Measured properties

| formula | magnetic order, lab-measured |
|---|---|
| LiFeCr4O8 (F-43m, powder, cubic breathing pyrochlore spinel) | ferrimagnetic |
| NiSi2Tm (Cmcm, of the Tm moments, by magnetic measurements, on a polycrystal, at low temperature, for Tm) | antiferromagnetic |
| Sr2Cu3(ClO2)2 (I4/mmm, with a small spontaneous ferromagnetic moment, by magnetisation measurements) | antiferromagnetic |